Computed values

Calculations on C₆H₆AgClO₄ [Cmcm] with r2SCAN+rVV10 (remark: without LO-TO splitting) yield a top zone-centre optical mode of 3201 cm⁻¹.

With PET-OMat-S (machine-learned potential), we obtain for LiScSn2O6 [R3] (+1.2% uniaxial strain along [0001]) (remark: without LO-TO splitting) a top zone-centre optical mode of 641 cm⁻¹.

With DFT-PBEsol, we obtain for CdSO4 [Cmcm] (remark: without LO-TO splitting) a top zone-centre optical mode of 1117 cm⁻¹.

With r2SCAN+D4, we obtain for KAgO₂ [C2/c] (+1.5% biaxial strain in the (001) plane) (remark: without LO-TO splitting) a top zone-centre optical mode of 597 cm⁻¹.

With r2SCAN+D3(BJ), we obtain for Cs₅AuI₄ [I4/mmm] (remark: without LO-TO splitting) a top zone-centre optical mode of 78 cm⁻¹.

With DFT-r2SCAN, we obtain for InGa₄PAs₄ [R3m] (remark: without LO-TO splitting) a top zone-centre optical mode of 337 cm⁻¹.

With HISS, we obtain for BaAg₂SiSe₄ [I4̄2m] (remark: without LO-TO splitting) a top zone-centre optical mode of 433 cm⁻¹.

Calculations on Cu2CdPbS2Se2 [C2] (+2.4% shear strain between [010] and [100]) with DFT-PBEsol (remark: without LO-TO splitting) yield a top zone-centre optical mode of 287 cm⁻¹.

Calculations on LaVO4 [P21/c] with DFT-PBE (remark: without LO-TO splitting) yield a top zone-centre optical mode of 865 cm⁻¹. Experiment gives LaVO4 (P21/c) a highest zone-centre phonon of 881 cm⁻¹ (monazite, infrared).

Calculations on La₃CuO₆ [P2/m] with DFT-PBEsol (remark: without LO-TO splitting) yield a top zone-centre optical mode of 603 cm⁻¹.

With r2SCANh, we obtain for NbSbO4 [Pna21] (remark: without LO-TO splitting) a top zone-centre optical mode of 920 cm⁻¹.

Calculations on Zr2As [I4/mmm] with PET-OMat-S (machine-learned potential) (remark: without LO-TO splitting) yield a top zone-centre optical mode of 279 cm⁻¹.

Calculations on CaPbF₆ [Fm3̄m] (at 2 GPa) with BLYP (remark: without LO-TO splitting) yield a top zone-centre optical mode of 554 cm⁻¹.

Calculations on BaCu₂GeS₃Se [P1] (+1% biaxial strain in the (100) plane) with DFT-r2SCAN (remark: without LO-TO splitting) yield a top zone-centre optical mode of 381 cm⁻¹.

With DFT-HSE06, we obtain for La2AlGa [Amm2] (on the lattice of La2AlSi) (remark: without LO-TO splitting) a top zone-centre optical mode of 295 cm⁻¹.

Calculations on infinite-layer CaCuO₂ with DFT-PBEsol (remark: without LO-TO splitting) yield a top zone-centre optical mode of 603 cm⁻¹. In experiments on CaCuO2 (infinite-layer, P4/mmm), the highest zone-centre phonon is 573 cm⁻¹ (film, 300 K, infrared reflectivity).

Calculations on Na₂BaSnCl₆ [R3] with B3LYP+SOC (remark: without LO-TO splitting) yield a top zone-centre optical mode of 207 cm⁻¹.

Calculations on Te₃SeO₈ [C2] (at 8 GPa) with DFT-HSE06 (remark: without LO-TO splitting) yield a top zone-centre optical mode of 855 cm⁻¹.

With DFT-r2SCAN, we obtain for TlSrVO₄ [P2₁2₁2₁] (remark: without LO-TO splitting) a top zone-centre optical mode of 866 cm⁻¹.

Calculations on PtNi₂Ge [I4̄m2] with MACE-MPA-0 (machine-learned potential) (remark: without LO-TO splitting) yield a top zone-centre optical mode of 214 cm⁻¹.

Calculations on HoIn₃ [Pm3̄m] with DFT-r2SCAN (remark: without LO-TO splitting) yield a top zone-centre optical mode of 144 cm⁻¹.

Calculations on CdSn₂Se₂Te [P3m1] (-1.5% biaxial strain in the (0001) plane) with PET-MAD-S 1.6 (machine-learned potential) (remark: without LO-TO splitting) yield a top zone-centre optical mode of 157 cm⁻¹.

With DFT-PBEsol, we obtain for NiVF6 [R-3] (on the lattice of NiWF6) (remark: without LO-TO splitting) a top zone-centre optical mode of 539 cm⁻¹.

Calculations on Ca₂Mn₃O₈ [C2/m] with r2SCAN+U (remark: without LO-TO splitting) yield a top zone-centre optical mode of 690 cm⁻¹.